amorphous Al25Si12.5O62.5, substitutional Hf on the Al site (HfAl), ⟨…⟩ over sites / HSE (remark: this method failed its lab check; a learned potential made the glass; HSE06 spreads holes too much in silica) / U_eff = E(q+1) + E(q−1) − 2E(q) at q = 0 -0.01 eV
calcite-type GaBO3 / r²SCAN / volume per atom 8.6 Å³ per atom; vs measured: volume 8.53 Å³/atom (100 K, diffraction)
NiCuTe in F-43m, No. 216 / r²SCAN / number of 5p electrons per tellurium atom in filled states 4.4 / EF-referenced center of mass of the occupied Te 5p partial DOS -4.76 eV
EuFrI3 in Cmcm, No. 63 / r2SCAN+rVV10 / energy above the convex hull 0.0 meV atom⁻¹ / ρ 5.41 g cm⁻³ / formation energy E_f calculated with spin–orbit coupling (SOC) -1.812 eV/atom
Tl2SiS3 in P-1, No. 2 / HSE / high-frequency dielectric constant ε∞ 6.07 / index of refraction (n) 2.46 / birefringence Δn 0.196 / below-gap reflectance 0.179 / electronic polarizability 23.2 Å³ per formula unit
Sc3CSe2 in Immm / r²SCAN / ε1 at 633 nm 11 / imaginary permittivity ε″ at 633 nm 4.5
Cr4AuS8 in F-43m, No. 216 / r²SCAN / normalized volume derivative of the magnetic moment, (V/M)(dM/dV) 0.78 / bulk modulus (K) 66.1 GPa
Fm-3m BaS(100) on P-3m1 CaCd2Sb2(10-11) / r2SCAN+rVV10 with HSE06 band edges / valence band offset Ev(BaS) − Ev(CaCd2Sb2) -2.43 eV / conduction band offset Ec(BaS) − Ec(CaCd2Sb2) 0.0558 eV
LaLuScCu3 in I4/mmm / r²SCAN / calculated energy band gap 0.00 eV
cubic Ge(110) on hexagonal InN(11-20), fit 4 / r2SCAN+rVV10 with HSE06 band edges / valence band offset Ev(Ge) − Ev(InN) 1.23 eV / conduction band offset Ec(Ge) − Ec(InN) 1.22 eV
Pt5Fe in P-62m, No. 189 / r²SCAN / ΔEf -0.14 eV/atom
CoPdZrO6 in P-1 / r2SCAN+U / net magnetization 0.00 μB per atom
Ag2NpO2(PO4)2 in C2/m / r2SCAN shifted to the HSE06 gap / static refractive index n(0) 1.97 / high-frequency dielectric constant ε∞ 3.88 / RI at 589 nm 2.08 / zero-frequency electronic birefringence Δn(0) 0.253 / birefringence at 589 nm 0.304 / direct-transition absorption onset at α = 1 × 10⁴ cm⁻¹ 2.41 eV
Ta3GeN in Cmcm, (130) surface / r²SCAN / molecular NH3 adsorption energy (DFT, r2SCAN) -1.11 eV
interface between Na(110) and tetragonal zirconia-structured ZrO2(101) / r2SCAN+rVV10 (remark: this method failed a lab check: a work of adhesion's change between two substrates) / work of separation W_sep 0.53 J/m2 / work of adhesion (limited to the metal's work of cohesion) 0.53 J/m2 / contact angle 0 deg
Mo2CrAgO8 in P-3m1, No. 164 / r2SCAN+U shifted to the HSE06 gap / real part of the refractive index at 589 nm with the electric field perpendicular to c 2.13 / refractive index for 589 nm light polarised parallel to the c-axis 2.12
CaSiGeO5 in C2/c, No. 15 / MACE-MPA-0+D3(BJ) (machine-learned potential) / aggregate shear-wave velocity VS 4.001 km/s / Debye temperature ΘD from the average sound velocity 598.3 K
TaSi2 on AlGaN2(0001) / r2SCAN with HSE06 band edges (remark: this method failed its lab check) / electron Schottky barrier 1.36 eV / hole Schottky barrier 2.83 eV
ordered Hg0.5Cd0.5O in P4122, No. 91 / the study of doping limits (r2SCAN, against HSE06's band edges) / p-type pinning level E_pin − E_VBM 0.93 eV / n-type doping limit below the CBM -0.92 eV / lower of the n-type and p-type doping limits -0.92 eV
Al3Fe2Si in Fd-3m, No. 227 / r²SCAN / average linear TEC at T = 100 K 4.7 ppm/°C / average linear TEC at T = 200 K 9.5 ppm/°C / average linear TEC at T = 300 K 11.1 ppm/°C / average linear TEC at T = 400 K 11.7 ppm/°C / average linear TEC at T = 500 K 12.0 ppm/°C / average linear TEC at T = 700 K 12.2 ppm/°C
RuW in P-1, No. 2 / GGA-PBEsol (remark: doubtful: it relaxed to a cell whose proportions differ from the given one's by over 8%) / resistivity ρ at 300 K 18.3 μΩ cm
Al3CuSiAs4Te in P1, No. 1 / DD-RSH-CAM with spin-orbit coupling / calculated energy band gap 1.68 eV
In2Te3O9 in Pnma, No. 62 / r²SCAN / band center of the strongest IR absorption 473 cm⁻¹ / absolute infrared intensity of the most intense band 1544 km/mol / total IR intensity 11469 km/mol / wavenumber of the highest-lying longitudinal polar phonon 736 cm⁻¹
MnGeSb2 in I-42d, No. 122 / HSE / calculated energy band gap 1.05 eV